Simulation summary

crystal; symmetry; case; method; remark; result; experiment
cubic Cd2AgSc; Fm-3m; -; SevenNet-l3i5 (machine-learned potential); -; "G_VRH 10.88 GPa; aggregate Young's modulus Y (VRH) 31.00 GPa; elastic stiffness coefficient c11 71.02 GPa; elastic stiffness coefficient c12 67.75 GPa; elastic stiffness coefficient c44 28.90 GPa; VRH Poisson's ratio 0.425"; -
(10-13) trigonal InSiSe3 surface; P-31m; Se-terminated, with Se, half a plane of Si, Se, In, Se and Se beneath, from the bulk band edges; HSE06; -; surface ionization energy 6.3 eV; -
SrYNi2Ge4; Amm2; -; r2SCAN; -; average interband contribution to Im(ε) in the 800–2500 nm range 24; -
tetragonal Al2Ir3Mo; P4/mmm; -; r2SCAN; -; bulk elastic modulus 279 GPa; -
rhombohedral CdK4Br6; R-3c; neutral missing cadmium atom, 44-atom cell, from the pure elements; LDA; doubtful: it includes the strain energy of another functional's geometry; defect formation energy 4.9 eV; -
orthorhombic Al4Ga4La3; Immm; -; r2SCAN; -; "intraband plasma frequency 2.87 eV; Fermi velocity vF (rms) 4.61 ×10⁵ m/s; interconnect figure of merit ρλ 28.9 ×10⁻¹⁶ Ω m²; plasma frequency along the direction where it is lowest 2.56 eV; ħω_p (max) 3.18 eV; product of resistivity and electron mean free path along the most favourable axis 22.5 ×10⁻¹⁶ Ω m²"; -
hexagonal ZnCaOSe; P6_3mc; -; r2SCAN shifted to the HSE06 gap; -; "direct optical absorption onset E_onset at 1 μm⁻¹ 3.28 eV; computed absorption threshold measured from the band-gap energy 0.04 eV; direct optical absorption onset E_onset at 10 μm⁻¹ 4.24 eV; α_direct at λ = 589 nm 0.00 per μm; η_max of an ideal 0.5 μm thick solar cell (direct transitions only) 2.3 %"; -
Sr4BiI5; C2/m; I vacancy, site 4i at 0.33 0 0.65; HSE06; -; "ε(+/0) − Ev 1.20 eV; Ec − ε(+/0) 0.78 eV"; -
tetragonal WSi2; I4/mmm; -; PBEsol; -; volume 13 A^3/atom; volume = 13.48 Å³/atom (diffraction)
hexagonal CrAlO3; P6_3/mmc; -; r2SCAN; -; total magnetic moment per atom 0.0 μ_B/atom; -
tetragonal YCeNa2F8; I-4m2; -; r2SCAN+U; -; "energy above the convex hull 27 meV atom⁻¹; calculated density 4.26 g/cm³"; -
orthorhombic FeY3; Cmcm; -; r2SCAN; -; worst-axis ρ0λ 70.5 ×10⁻¹⁶ Ω m²; -
tetragonal AlNiPt2; P4/mmm; -; r2SCAN with spin–orbit coupling; -; "orbital moment μL of Ni for spins parallel to the c axis 0.014 μB; Pt orbital moment for magnetization along the a axis 0.030 μB"; -
RuAl(110)/AlF3(10−10) stack; -; -; r2SCAN+rVV10 with HSE06 band edges; -; Schottky barrier to the conduction band 4.03 eV; -
γ-Ta2Ba4O9; P6_3/m; -; r2SCAN; -; maximum polar-mode LO frequency ωLO 786 cm-1; -
(20-1) monoclinic CrBiO4F surface; C2/m; O-terminated, with Bi beneath; r2SCAN; -; outward relaxation of surface O atoms relative to the slab center -0.01 Å; -
Nb3Te4(10-10) [P6_3/m] deposited on K2Pt(110) [Fm-3m]; -; -; r2SCAN+rVV10; this method failed a lab check: work of separation; work of separation W_sep 0.98 J/m^2; -
monoclinic ScYO2Te; P2_1/m; -; r2SCAN; -; "mean Y on-site force constant 199 N/m; mean Sc on-site force constant 204 N/m; mean O on-site force constant 185 N/m; mean Te on-site force constant 84 N/m"; -
orthorhombic Dy3NSe3; Pnma; -; r2SCAN; -; "mean Bader effective charge QB of Dy 1.91 e; mean Bader effective charge QB of N -1.77 e; mean Bader effective charge QB of Se -1.32 e"; -
monoclinic MoSmO4Cl; C2/m; -; HSE06; -; "high-frequency dielectric constant ε∞ 3.30; real part of the refractive index 1.82; birefringence δ 0.109; below-gap reflectance 0.084; electronic polarizability 13.1 Å³ per formula unit"; -
monoclinic SnPt2CaSb; P2_1/m; -; r2SCAN; -; "unscreened Drude ħω_p 4.86 eV; lowest of the three principal unscreened plasma energies 4.15 eV; lowest-energy plasmon 12.93 eV; Q_LSP (−ε′/ε″) at 633 nm 0.40; solar-weighted absorptance of an optically thick sample 40 %; light transmittance τv of a 10 nm layer 37 %"; -
monoclinic ordered In0.25Ga0.75Se; Cm; two-dimensional (2D) nanosheet, 1 layer; r2SCAN+D3(BJ); -; electron band mass 0.18 m_0; -
tetragonal SrSbSe2F; P4/nmm; -; r2SCAN+rVV10; -; ΔEf -1.9 eV atom⁻¹; -
(010) monoclinic Sc5SiO5 surface; C2/m; Sc5SiO5-terminated, with Sc5SiO5 beneath; r2SCAN; -; electron work function 2.7 eV; -
monoclinic PbTlRb2F6; C2; -; r2SCAN; -; ΔEf -2.5 eV atom⁻¹; -
AlSiO glass (atomic ratio Al:Si:O = 25:12.5:62.5); -; tungsten-on-aluminum substitution; HSE06; "this method missed its lab check; a learned potential made the glass; HSE06 spreads holes too much in silica"; "site-to-site standard deviation of the vertical transition level (+2 → +1) relative to the valence band maximum 0.34 eV; site-to-site standard deviation of the vertical transition level (+1 → +2) relative to the valence band maximum 0.31 eV; site-to-site standard deviation of the vertical transition level (+1 → 0) relative to the valence band maximum 0.23 eV; site-to-site standard deviation of the vertical transition level (0 → +1) relative to the valence band maximum 0.18 eV; site-to-site standard deviation of the vertical transition level (-1 → 0) relative to the valence band maximum 0.45 eV"; -
Pd4AgB; Immm; -; r2SCAN; -; "mean Bader effective charge QB of Pd -0.10 e; mean Bader effective charge QB of Ag 0.10 e; mean Bader effective charge QB of B 0.29 e"; -
AgTe5; Cmcm; -; r2SCAN+rVV10; -; "second-order elastic constant C44 9.8 GPa; second-order elastic constant C55 9.0 GPa; second-order elastic constant C66 9.0 GPa"; -
Rb2DyHoTe4; P2/m; -; r2SCAN+rVV10; -; "dNN(Ho–Te) 3.08 Å; dNN(Dy–Te) 3.09 Å; dNN(Rb–Te) 3.60 Å"; -
Li2AgF6; P42/mnm; -; r2SCAN; -; "calculated density 3.89 g/cm³; energy relative to the most stable decomposition products -2 meV atom⁻¹; cohesive energy 3.23 eV atom⁻¹"; -
half-Heusler BiPdGd; -; at 600 K; r2SCAN+rVV10; -; "size of cubic forces relative to harmonic forces in per cent for classical thermal motion 24; percent of heat-carrying phonon scattering due to four-phonon processes 14; percentage of lattice thermal conductivity from wave-like tunnelling 2"; -
tetragonal ordered Mg0.4Cd0.6Se; I-4m2; lithium-on-magnesium substitution; r2SCAN+rVV10 with HSE06 band edges; further charges may be stable; emission linewidth at room temperature for electron capture by the 0 charge state 0.42 eV; -